With DFT (r2SCAN), we obtain for Rb2IrAgH6 (P-3m1) a formation energy of -0.34 eV/atom.

With r2SCAN with spin–orbit coupling, we obtain for Rb3AgNp2O9 (P-3m1) a valence spin splitting of 0.00 meV, a valence spin splitting coefficient α of 0.00 eV Å, a conduction spin splitting of 0.00 meV and a conduction spin splitting coefficient α of 0.00 eV Å.

With r2SCAN+rVV10 with HSE06 band edges, we obtain for the ZnGeAs2(101)/MgSiAs2(101) heterojunction, coincidence cell 2 (remark: not checked against measurements) a valence offset (film less substrate) of 0.69 eV and a conduction offset (film less substrate) of -0.04 eV.

Calculations on Ga6As5Sb (Pm) with DFT (r2SCAN) yield a volume of 23.8 Å³/atom.

Calculations on Al on Si's site in 8H-SiC (P63mc) (site 2b at 1/3 2/3 0.75) with hybrid DFT (HSE06) (remark: further charges may be stable) yield a transition level above valence band (0/-1) of 0.44 eV and a transition level below conduction band (0/-1) of 2.22 eV. In experiments on SiC (6H, P63mc), the defect level above the valence band is 220 meV (for Al, 300 to 1300 K, acceptor, acceptor density 2e19 cm-3, Hall data). In experiments on SiC (phase not stated), the defect level above the valence band is 250 meV (for Al, acceptor, activation energy at low doping).

With r2SCAN+D3(BJ), we obtain for Al5H9 (I4mm) a formation energy of 0.23 eV/atom.

With hybrid DFT (HSE06), we obtain for CsSiF5 (Imm2) a calculated least direct gap of 8.83 eV and a calculated band gap with spin-orbit coupling of 8.83 eV.

With DFT (r2SCAN), we obtain for GdBiO3 (Pnma) a density of 8.83 g/cm³, an energy above competing phases of 66 meV/atom and a cohesive energy of 5.43 eV/atom.

Calculations on the hexagonal ZnS(0001)A [4H polytype]/GaP(111)B interface with r2SCAN+rVV10 yield a work of separation of 2.47 J/m², a shortest distance across of 2.34 Å and an interface dipole of -0.277 eV.

With r2SCAN with spin–orbit coupling, we obtain for NiAs-type iron monoantimonide an orbital moments (spins along c, Fe) of 0.095 μB.

Calculations on Bi2TeSe6 (C2/m) with r2SCAN+D4 yield a barrier to sliding of 1.45 meV/Å² and a barrier to sliding, at the harder gap if there are two of 1.45 meV/Å².

Calculations on electron carriers in Ag2SiS3 (Cc) with r2SCAN with spin–orbit coupling yield a Seebeck coefficient at 600 K (doping 1e+18 per cm³) of -400 μV/K, a Seebeck coefficient at 600 K (doping 1e+19 per cm³) of -210 μV/K and a Seebeck coefficient at 600 K (doping 1e+20 per cm³) of -70 μV/K.

Calculations on the neutral point defect V(Sn) (site 6 of 7) in Sn7Ge9 (P1) (32-atom cell, Sn-rich) with PET-OMat-S (machine-learned potential) yield a formation energy of 1.51 eV.

With PBEsol+DMFT, we obtain for CuO (P63mc) a largest lasting moment of a d shell in the paramagnet of 0.936 μB and a largest instantaneous moment of a d shell of 0.973 μB.

With hybrid DFT (HSE06), we obtain for Co2GeS4 (I-42m) (remark: doubtful: it relaxed to a cell whose proportions differ from the given one's by over 8%) a calculated smallest direct gap of 3.108 eV, a hole mass (harmonic mean over directions) of 1.855 m_e and a largest spin moment on one atom of 2.531 μB.

With r2SCAN+rVV10, we obtain for the AlB2-type YSi2(10-10)/CaS(100) interface (remark: this method failed a lab check: work of separation) a work of separation of 0.545 J/m².

With DFT (PBEsol), we obtain for AlIn3S4 (C2/m) (Cm order with 50% unlike pairs) an electron effective mass of 0.32 m_e.

Calculations on RaTi2Sb2 (I4/mmm) with DFT (r2SCAN) yield a largest atomic moment of 1.35 μB, a magnetisation of 0.00 T, a size of the spin polarisation at Fermi level of 0.00 % and a lead of parallel spins over the best other order of -36 meV per magnetic atom.

With r2SCAN with HSE06 band edges, we obtain for a Mn-for-Y substitution in YAP (yttrium monoaluminate) a transition level above valence band (+3/+1) of 0.49 eV, a transition level below conduction band (+3/+1) of 6.87 eV, a transition level above valence band (+1/0) of 1.60 eV, a transition level below conduction band (+1/0) of 5.76 eV, a transition level above valence band (0/-1) of 2.33 eV and a transition level below conduction band (0/-1) of 5.03 eV.

Calculations on PbScO2F (P4mm) with DFT (r2SCAN) yield a formation energy of -2.92 eV/atom.

Calculations on Cu3VTe2Se2(110) (Cmm2) (half a layer of Cu termination above Te) with DFT (r2SCAN) yield a surface energy of 0.45 J/m2.

Calculations on Nb2Pd3S8(010) (Pbam) (S termination above Pd and S) with DFT (r2SCAN) yield a surface energy of 0.26 J/m2.

With rVV10, we obtain for Rn (Im-3m) an energy relative to the fcc structure of 11.93 meV/atom.

Calculations on electron carriers in SbN2F5 (Immm) with r2SCAN with spin–orbit coupling yield a Seebeck coefficient at 600 K (doping 1e+18 per cm³) of -636 μV/K, a Seebeck coefficient at 600 K (doping 1e+19 per cm³) of -438 μV/K, a Seebeck coefficient at 600 K (doping 1e+20 per cm³) of -246 μV/K and a Seebeck coefficient at 600 K (doping 1e+21 per cm³) of -94 μV/K.

Calculations on YNiPtGa (P63mc) with DFT (r2SCAN) yield a daylight through a 10 nm film of 34 %, a width of hyperbolic range of 0.00 eV and a mean interband ε2 from 800 to 2500 nm of 33.

Calculations on MnFeCo3Ni3 (Cccm) with hybrid DFT (HSE06) yield a density of states within about 0.4 eV of the Fermi level of 0.248 states/eV per atom, a spin polarisation near the Fermi level of -18.75 % and a largest spin moment on one atom of 3.729 μB.

Calculations on chalcostibite copper antimony disulfide with r2SCAN+rVV10 yield a bulk modulus of 56 GPa. Measurements on CuSbS2 (Pnma) find a bulk modulus of 49 GPa (single crystal, synchrotron single-crystal XRD in neon).

With DFT (r2SCAN), we obtain for LaSnSbO6 (P312) (at 300 K) a lattice thermal conductivity (a) of 9.4 W/(m K), a lattice thermal conductivity (b) of 9.4 W/(m K) and a lattice thermal conductivity (c) of 6.4 W/(m K).

With hybrid DFT (HSE06), we obtain for Cu interstitial migration in gallium phosphide (GaP) (zinc-blende, q=+1) a migration barrier (in all three dimensions) of 0.44 eV.

Calculations on Ga2SnI8 (C2/m) with r2SCAN+rVV10 yield a mean Bader charge (Ga) of 1.05 e, a mean Bader charge (Sn) of 0.99 e and a mean Bader charge (I) of -0.38 e.

Calculations on Ru6ZnGa5 (Cmmm) with DFT (r2SCAN) yield a states at the Fermi level per eV per atom of its element (Ru 4d) of 1.39, a states at the Fermi level per eV per atom of its element (Zn 3d) of 0.061, a states at the Fermi level per eV per atom of its element (Ga 4s) of 0.012 and a states at the Fermi level per eV per atom of its element (Ga 4p) of 0.14.

Calculations on Y2ZnCrO6 (P-1) with r2SCAN+U yield a gap slope with pressure of 1.3 meV/GPa, a calculated gap slope with log volume of -0.20 eV, a calculated least direct gap slope with log volume of -0.16 eV, a log moment slope with log volume of 0.35 and a hydrostatic bulk modulus of 160 GPa.